Calculated properties

According to PBE+D3(BJ), neutral Se on the S site in In2Ga2SSe3 (P3m1, trigonal) (relative to the pure elements, supercell of 32 atoms) has a formation energy E_f of 0.16 eV.
Measurements on Sb2Te3 (R-3m) find a density of 6.505 g/cm³ (trigonal) and a cohesive energy of 2.53 eV per atom (heats of formation). According to r2SCAN+rVV10, rhombohedral Sb2Te3 (R-3m) has a density of 6.33 g/cm^3, an E_compound − E_competing phases of -36 meV atom⁻¹ and a cohesive energy of 2.75 eV atom⁻¹.
At the r2SCAN+rVV10 level, KHTeOF4 (P21, monoclinic) shows a density of 3.64 g/cm^3, an E_compound − E_competing phases of 0 meV atom⁻¹ and a cohesive energy of 3.74 eV atom⁻¹.
According to rev-vdW-DF2, a sheet of In2SbCl (P-6m2) (1 layer) has a cleavage energy Ecl of 0.14 J m-2.
According to r2SCAN, HgInGa3 (I4mm, tetragonal) has a magnetic moment per atom of 0.00 μB per atom.
According to r2SCAN+rVV10, Sr(OH)2·H2O (Pm, monoclinic) has a density of 3.06 g/cm^3, an E_compound − E_competing phases of 31 meV atom⁻¹ and a cohesive energy of 4.13 eV atom⁻¹.
According to r2SCAN+rVV10, BaAu2Sb2 (P21/m) has an average volume per atom of 26.3 Å^3/atom.
At the PBEsol level, AlWC2 (P-6m2, hexagonal) shows an intrinsic resistivity at 300 K of 8.4 uOhm cm.
In experiments on InPt3 (Pm-3m), the volume is 15.86 Å³/atom (diffraction). At the PET-MAD-S 1.6 (machine-learned potential) level, L12 InPt3 shows an average volume per atom of 16.2 Å^3/atom.
According to AM05, ordered Hf0.5Ti0.5O2 (Pmc21, orthorhombic) ((100) plane strained biaxially by +1.5%, remaining dimensions unchanged) has a hole effective mass (harmonic mean over directions) of 2.463 mₑ.
At the HSE06 defect energies in mass action level, GaSe doped to 10^18.7 cm⁻³ with zinc, grown at 900 °C in 10^0 bar of hydrogen with the anion chemical potential a fraction 1 of the way from the anion-poor to the anion-rich limit, and subsequently annealed at 600 °C (remark: in holes, at the solubility limit) shows a log10 of the maximum achievable doping in cm⁻³ of 16.15.
According to r2SCAN, Th3Ni2RhAl3 (P-62m, hexagonal) (ISPIN = 1) has an incompressibility of 112 GPa.
Experimentally, KN3 (I4/mcm) has a formation enthalpy of -0.33 kcal/mol. At the HSE06 level, KN3 (P3121) shows a formation enthalpy of -0.04 eV atom⁻¹.
According to r2SCAN, K2FeGeTe4 (I-42m, tetragonal) has an average volume per atom of 32.9 Å^3/atom.
At the GW (G0W0@PBE) level, K2NiF4-type Sr2TiO4 shows a computed minimum vertical band gap of 4.014 eV.
According to r2SCAN+rVV10, Sr4IrPt3 (P63/mmc, hexagonal) has a density of 8.65 g/cm^3, an E_compound − E_competing phases of 43 meV atom⁻¹, a cohesive energy of 4.90 eV atom⁻¹ and a Fermi-level density of states of 0.29 per eV per atom.
At the r2SCAN level, Pd3H2 (P-3m1, trigonal) (element: H) shows an average H binding energy of 0.15 eV atom⁻¹, a (V_filled − V_empty)/V_empty for H insertion of 10.7 %, an E_hull of the fully H-depleted phase (that phase excluded from the hull) of 1 meV atom⁻¹, a magnitude of the volume change on inserting all its H of 10.7 % and an average H binding energy of 0.15 eV.
At the PBE level, hcp Ti shows a mean density of states in a window of roughly ±0.2 eV centred on EF of 1.084 states/eV per atom and a mean magnitude of the group velocity on the Fermi surface of 2.593 10⁵ m/s.
According to r2SCAN, CeY2O5 (Cm, monoclinic) has a density of 5.65 g/cm^3, an E_compound − E_competing phases of 74 meV atom⁻¹ and a cohesive energy of 7.04 eV atom⁻¹.
According to r2SCAN+D4, LaO(IO3) (Cc, monoclinic) has a static dielectric constant κ of 18.2.
According to r2SCAN+rVV10, YIr2Si2 (P4/nmm) has a density of 10.68 g/cm^3, an E_compound − E_competing phases of 33 meV atom⁻¹ and a Fermi-level density of states of 0.42 per eV per atom.
At the PBEsol+DMFT at 600 K level, Li3Cr4O8 (R-3m) shows a spectral weight on magnetic ions normalised to the total at the poorer edge of the DMFT energy gap, assigned 0 if there is no gap or a broad band sets it of 38 % and a mean persistent Cr moment (DMFT) of 2.7 μB.
According to r2SCAN, Be2BO2(BO3) (Ima2, orthorhombic) has a density of 2.62 g/cm^3 and a cohesive energy of 6.55 eV atom⁻¹.
At the r2SCAN level, Mn2TiWO6 (R3, rhombohedral) shows an average volume per atom of 10.9 Å^3/atom.
According to LDA, HgAs2O6 (P-31m, trigonal) has a formation enthalpy of -1.33 eV atom⁻¹.
According to PBE, a sheet of SnS has a computed energy band gap of 1.32 eV.
According to HSE06, Bi2ThB2O8 (R-3m, rhombohedral) has a computed smallest direct gap of 4.52 eV.
According to r2SCAN+rVV10, Li4AgI5 (R3m, rhombohedral) has a computed smallest direct gap of 3.14 eV.
At the r2SCAN level, HfTaC2 (P4/nmm) shows a lowest zone-center optical phonon frequency (negative if imaginary) of 114.0 cm⁻¹.
At the PBEsol level, rock-salt PbSe (Fm-3m) (-3% uniaxial strain along [001]) shows a lowest zone-center optical phonon frequency (negative if imaginary) of 47.68 cm⁻¹.
As measured, LiTaO3 (R3c) has a volume of 10.57 Å³/atom (293 K, diffraction). According to r2SCAN+rVV10, LiTaO3 (R-3c) has an average volume per atom of 10.5 Å^3/atom.
At the r2SCAN+rVV10 level, KMnOBr2 (P4/mbm, tetragonal) shows a maximum on-site magnetic moment of 3.02 μB, a saturation magnetic polarisation Js of 0.00 T and a FM stabilisation energy against the most favourable competing order of -154 meV per magnetic atom.